Simulation summary

We ran TASK on orthorhombic LaWO<sub>4</sub> (lanthanum tungsten oxide) (Cmmm) and found that its density of states within about 0.2 eV of the Fermi level is 0.383 states/eV per atom.
We ran HSE06+D3 on monoclinic ordered MoSe<sub>1.5</sub>Te<sub>0.5</sub> (P2/m) and found that its computed smallest direct gap is 1.534 eV. When MoSe1.5Te0.5 (alloy, P63/mmc) is measured, the optical gap is 1.42 eV (1 layer, photoluminescence peak).
We ran r2SCAN meta-GGA on PaRu3B (Pm-3m) and found that its formation energy is -0.63 eV per atom.
When cubic Sr<sub>4</sub>Bi<sub>6</sub>O<sub>19</sub> (strontium bismuth oxide) (I23) is calculated with r2SCAN meta-GGA, the quadrupole coupling size (Bi) is 66.3 MHz and the highest NQR line (Bi) is 10.5 MHz.
We ran r2SCAN meta-GGA on Ca2Ir4ZnAs3 (P-4m2) and found that its states at the Fermi level is 0.46 per eV per atom.
We ran r2SCAN meta-GGA on KHgInF6 (P-31c) and found that its energy above hull is 38 meV/atom, its cohesive energy is 3.46 eV/atom, its density is 4.79 g/cm³ and its formation energy with spin-orbit coupling is -2.452 eV/atom.
We ran r2SCAN meta-GGA on monoclinic Ca<sub>2</sub>InVO<sub>6</sub> (calcium indium vanadium oxide) (P2<sub>1</sub>/c) and found that its computed least direct gap is 2.34 eV.
We ran r2SCAN meta-GGA on cubic ErTl intermetallic (Pm-3m) and found that its elastic constant (C11) is 73.4 GPa, its elastic constant (C12) is 57.7 GPa and its elastic constant (C44) is 34.4 GPa.
We ran r2SCAN meta-GGA on rhombohedral Mn<sub>2</sub>Pd<sub>4</sub>GaSn intermetallic (R-3m) and found that its electrons per atom (filled shells, Ga 4p) is 2.5, its band centre from the Fermi level (filled shells, Ga 4p) is -3.66 eV, its electrons per atom (filled shells, Sn 5s) is 1.4, its band centre from the Fermi level (filled shells, Sn 5s) is -8.38 eV, its electrons per atom (filled shells, Sn 5p) is 3.1 and its band centre from the Fermi level (filled shells, Sn 5p) is -3.80 eV.
When tetragonal PbCaO<sub>2</sub>S (P4mm) is calculated with HSE06 hybrid DFT (remark: doubtful: it includes the strain energy of another functional's geometry), the formation energy is -1.52 eV per atom.
We ran r2SCAN with HSE06 band edges on P on O's site in B-Ta2O5 (C2/c) (site 8f at 0.11 0.45 0.97) (remark: further charges may be stable) and found that its transition level above valence band (+3/-1) is 3.63 eV and its transition level below conduction band (+3/-1) is 1.07 eV.
We ran r2SCAN+rVV10 on rhombohedral YIn<sub>3</sub>Se<sub>4</sub> (yttrium indium selenide) (R-3m) and found that its mean electron effective mass is 0.88 electron masses.
When orthorhombic ZrPdAl<sub>2</sub> intermetallic (Pnma) is calculated with r2SCAN meta-GGA, the unscreened plasma energy of free electrons is 1.64 eV, the least unscreened plasma energy over polarisations is 1.36 eV, the lowest plasmon is 16.71 eV, the plasmonic quality −ε1/ε2 at 633 nm is 0.01, the sunlight absorbed by an opaque piece is 43 % and the daylight through a 10 nm film is 19 %.
When holes in AgSc(SO4)2 (C2/m) is calculated with HSE06+SOC, the highest power factor over relaxation time (300 K) is 11 ×10¹⁰ W/(m K² s), the highest power factor over relaxation time (600 K) is 11 ×10¹⁰ W/(m K² s) and the highest power factor over relaxation time (900 K) is 9.1 ×10¹⁰ W/(m K² s).
We ran GGA-PBEsol on orthorhombic Ti<sub>4</sub>CrMoCo<sub>2</sub> intermetallic (Pmma) ((2,2) superlattice) and found that its volume is 13.5 Å³ per atom.
When rhombohedral Sc<sub>4</sub>NiPt<sub>2</sub>Co intermetallic (R-3m) is calculated with r2SCAN meta-GGA, the volume is 16.6 Å³ per atom.